Bi2Sr6SbP in P21/c, #14
functional: r2SCAN+rVV10
pressure coefficient of the band gap dE_g/dP: 52.7 meV/GPa
calculated band-gap deformation potential dE_g/d ln V: -1.60 eV
calculated rate of change of the minimum vertical gap with the natural logarithm of volume: -1.60 eV
incompressibility K: 30.3 GPa

Ag2Ba6N in P21/c, #14
functional: r2SCAN
first-neighbor distance r(Ba–N): 2.73 angstrom
first-neighbor distance r(Ba–Ag): 3.41 angstrom

ZrMnTlF7 in Cmcm, #63
functional: r2SCAN+U and HSE06
wavenumber of the most intense infrared band: 483 cm-1
intensity of the strongest IR band: 725 km/mol
combined IR intensity of all vibrational modes: 3307 km/mol
ωLO,max: 590 cm-1

C17H10F5FeNO in P21, #4
functional: r2SCAN+rVV10
Vzz(O): 15.0 ×10²¹ V/m²
η of the EFG at O: 0.79
size of the O NMR quadrupolar coupling CQ: 9.30 MHz
highest nuclear quadrupole resonance frequency of oxygen: 2.54 MHz

K2SnS6O21 in P-3
functional: HSE06
calculated direct band gap: 5.76 eV
calculated band gap in the presence of spin-orbit coupling: 5.77 eV
calculated smallest direct gap including spin–orbit coupling (SOC): 5.77 eV

La4Sb2N2Se in C2/m, #12
functional: HSE06
calculated band gap: 0.00 eV

wurtzite aluminium nitride in P63mc, #186, hydrogen dopant on a nitrogen site
functional: r2SCAN with HSE06 band edges
transition level ε(2+/0) measured from the VBM: 3.26 eV
transition level ε(2+/0) measured down from the CBM: 2.34 eV
transition level ε(0/1-) measured from the VBM: 4.89 eV
transition level ε(0/1-) measured down from the CBM: 0.71 eV
transition level ε(1-/2-) measured from the VBM: 5.38 eV
transition level ε(1-/2-) measured down from the CBM: 0.22 eV

LiOH·H2O in C2/m
functional: r2SCAN+rVV10
electron effective mass at 5° from the c axis: 0.48 m₀
effective mass of conduction electrons along a direction inclined 5° to the reciprocal lattice vector a*: 0.60 m₀
me* along b: 0.61 m₀

PtCuSb in Cmce
functional: r2SCAN
intraband plasma frequency: 4.62 eV
r.m.s. Fermi speed: 6.34 ×10⁵ m/s
product of electrical resistivity ρ and carrier mean free path λ: 15.6 ×10⁻¹⁶ Ω m²
lowest plasma frequency ωp: 3.19 eV
maximum plasma energy ħω_p: 5.25 eV
ρλ along the most favorable axis: 12.0 ×10⁻¹⁶ Ω m²

GaHg2CuSe4 in I-42m, #121
functional: r2SCAN+rVV10
rms vibrational amplitude of copper in the c direction at 298 K: 0.145 angstrom
√⟨u_⊥c²⟩ of Cu at 298 K: 0.147 angstrom
rms vibrational amplitude of mercury in the c direction at 298 K: 0.154 angstrom
√⟨u_⊥c²⟩ of Hg at 298 K: 0.183 angstrom
rms vibrational amplitude of gallium in the c direction at 298 K: 0.112 angstrom
√⟨u_⊥c²⟩ of Ga at 298 K: 0.115 angstrom

(100)-oriented Al4ZnSr3 surface in Pmmn, #59
functional: r2SCAN
surface formation energy: 0.75 J/m²

Hf4AgN3 in R-3m, #166
functional: r2SCAN
total magnetic moment per atom: 0.00 Bohr magnetons per atom

TaNi5Zn4 in P4/mmm
functional: r2SCAN
lightness (L*): 81
a* coordinate in CIELAB color space: 1
CIELAB yellow-blue coordinate b*: 11
CIE 1976 a,b chroma: 11

In9Cu2Ca in I41/amd, #141
functional: r2SCAN
interband ε2 at 3 eV: 9.1
interband ε2 at 5 eV: 2.3

C2H4N2Se2 in P21/c, at 1 GPa
functional: HSE06+D3
remark: doubtful
reciprocal of the direction-averaged inverse hole effective mass: 2.017 m₀

Ta on top of GaN (0001)
functional: r2SCAN with HSE06 band edges
remark: this method failed its lab check
Schottky barrier Φn: -0.10 eV
Schottky barrier Φp: 3.26 eV

Ta2O3(TeO3)2 in P21/c, O vacancy, site 4e at 0.28 0.07 0.91
functional: r2SCAN with HSE06 band edges
remark: further charges may be stable
ZPL energy for hole capture by the 0 charge state: 2.47 eV
lattice relaxation energy for hole capture by the 0 charge state: 1.03 eV
mean energy of the phonons coupled to hole capture by a centre of charge 0: 61 meV
ΔEb (classical, nonradiative hole capture, q = 0): 0.50 eV
photoluminescence peak energy for radiative recombination of a valence-band hole with the defect in charge state 0: 1.43 eV
emission FWHM at 300 K for hole capture in charge state 0: 0.65 eV

Ti (0001)/Ta2C (0001) interface
functional: r2SCAN+rVV10
remark: this method failed its lab check
interface separation energy: 4.91 J/m²
W_adh (upper limit 2 × metal surface energy): 4.81 J/m²
contact angle θ: 0 degrees

Al3Cu2CoSc3 in P-62m, #189
functional: PBEsol+DMFT
largest local d moment surviving at long times in the paramagnet: 0.193 μ_B
largest equal-time local magnetic moment of any d shell: 1.353 μ_B
quasi-particle mass in units of the bare band mass: 1.086

ZnAgHf in P4/nmm, #129
functional: r2SCAN
average volume per atom: 17.8 A^3/atom

ZnCaBaTe3 in Cmcm, #63, n-type conduction
functional: r2SCAN with spin–orbit coupling
Seebeck coefficient S at T = 600 K and doping concentration 1e+18 cm⁻³: -487 uV/K
Seebeck coefficient S at T = 600 K and doping concentration 1e+19 cm⁻³: -292 uV/K
Seebeck coefficient S at T = 600 K and doping concentration 1e+20 cm⁻³: -126 uV/K

WCoSmNaO6 in P21, #4
functional: r2SCAN+U
me* along b: 3.9 m₀
effective electron mass at 13° to the a direction: 13 m₀

ZnFeLa2C in P4/mmm, #123
functional: r2SCAN
bulk modulus B: 76 GPa

Ag3In2Sn2 in I4mm
functional: SCAN
DOS near EF (about ±0.2 eV): 0.291 states/eV per atom

Ni15Mg8CuO24 in Cm, #8
functional: r2SCAN+U
remark: the magnetic order is undecided
maximum on-site magnetic moment: 1.67 μ_B
saturation magnetisation μ_0M_s: 0.03 T

HoWO4Br in P-1
functional: r2SCAN
conduction-band effective mass: 1.70 m₀

(001)-oriented FeMgGe surface in P4/nmm, #129
functional: r2SCAN
workfunction: 3.82 eV

BiZnPd2 in P4/mmm, #123
functional: r2SCAN
Vzz(Pd): -1.76 ×10²¹ V/m²
η of the EFG at Pd: 0.00
size of the Pd NMR quadrupolar coupling CQ: 28.1 MHz
highest nuclear quadrupole resonance frequency of palladium: 8.43 MHz
Vzz(Zn): 2.40 ×10²¹ V/m²
η of the EFG at Zn: 0.00

K2Cu2ThS4 in C2/m
functional: HSE06
calculated band gap: 1.95 eV
experiment: optical gap 2.17 eV (at an unstated temperature, by optical spectroscopy)

Rb2PaI4Br2 in C2/m
functional: r2SCAN+rVV10
Vzz(Rb): -1.83 ×10²¹ V/m²
η of the EFG at Rb: 0.05
size of the Rb NMR quadrupolar coupling CQ: 5.89 MHz
highest nuclear quadrupole resonance frequency of rubidium: 2.95 MHz
Vzz(I): 6.71 ×10²¹ V/m²
η of the EFG at I: 0.86

Al2AuCuTe4 in I-4, #82
functional: HSE06 with spin–orbit coupling
undoped Seebeck coefficient at 900 K: -517 uV/K

V3BiO6 in C2/m, #12
functional: r2SCAN+U+rVV10
total magnetic moment per atom: 0.00 Bohr magnetons per atom